formula & space group & case & theory & result & experimental value \\
\hline
GaInCuNaTe4 & No. 82 & on the lattice of AgCuInGaTe4 & vdW-DF-cx & computed min. direct gap 0.665 eV & - \\
InCl3 (indium trichloride) & - & two-dimensional structure, on the lattice of InBr3 & PBEsol & computed min. direct gap 3.636 eV & - \\
KCsS & No. 166 & - & HSE06 & computed min. direct gap 3.251 eV; hole effective mass (harmonic mean over directions) 3.219 m0 & - \\
ordered PbS0.25Se0.5Te0.25 & No. 12 & - & HISS & computed min. direct gap 1.020 eV & - \\
Mg2BaP2O8 & No. 147 & - & HSE06 & computed min. direct gap 6.684 eV & - \\
In2Al3P5 & R3m & (11-20) surface, 6.0 Å film & HSEsol & computed min. direct gap 1.278 eV & - \\
Ag2AlBS4 & I-4 & +1.5% biaxial strain in the (001) plane & LAK & computed min. direct gap 3.083 eV & - \\
ordered In0.25Al0.75P & No. 25 & - & HSE06 & computed min. direct gap 2.222 eV & - \\
HfRb4S4 & No. 121 & - & PBEsol & computed min. direct gap 2.569 eV & - \\
ordered Hf0.5Zr0.5SiO4 & No. 89 & - & PBEsol & computed min. direct gap 3.570 eV & - \\
SnRhZrLi & No. 216 & -1.5% biaxial strain in the (001) plane & GW (G0W0 from HSE06) & computed min. direct gap 2.233 eV & - \\
Ag2BaGeSSe3 & No. 1 & -1% uniaxial strain along [100] & HSE06 & computed min. direct gap 1.425 eV; strain energy 0.350 meV atom⁻¹; uniaxial stress (tension positive) -0.418 GPa & - \\
AlWO4 & No. 12 & +1% biaxial strain in the (010) plane & HSE06 & computed min. direct gap 2.365 eV; strain energy 3.203 meV atom⁻¹; average in-plane stress (tensile positive) 5.153 GPa & - \\
WAlLaO6 & No. 149 & - & LAK & computed min. direct gap 3.781 eV & - \\
CdSr2O3 & No. 71 & - & DD-r²SCANH & computed min. direct gap 4.314 eV & - \\
AgNO3 (silver(I) nitrate) & No. 167 & - & GW (G0W0 from HSE06) & computed min. direct gap 5.675 eV & - \\
Mg2AgGaSeO3 & Cm & - & evGW@r²SCAN & computed min. direct gap 2.950 eV & - \\
Nb2YLaO8 & No. 82 & - & DD-RSH-CAM & computed min. direct gap 7.063 eV & - \\
S & Pnnm & at 6 GPa & r²SCAN+D3(BJ) & computed min. direct gap 2.023 eV & - \\
PtSn2Zr2S10 & No. 164 & at 1.5 GPa & vdW-DF-cx & computed min. direct gap 1.006 eV & - \\
calcite-type AlBO3 & R-3c & - & RS-DDH & computed min. direct gap 9.388 eV; 50th-percentile optical transition energy 17.42 eV & - \\
SnPb4S4Se & No. 160 & - & HSE06 & computed min. direct gap 0.576 eV & - \\
Ca3SSe2 & No. 164 & at 2 GPa & HSE06 & computed min. direct gap 3.949 eV & - \\
ZnTe (zinc telluride) & No. 186 & at 1 GPa & evGW0@r²SCAN & computed min. direct gap 2.654 eV & ZnTe (F-43m) at ambient pressure: band gap = 2.39 eV (2 K) \\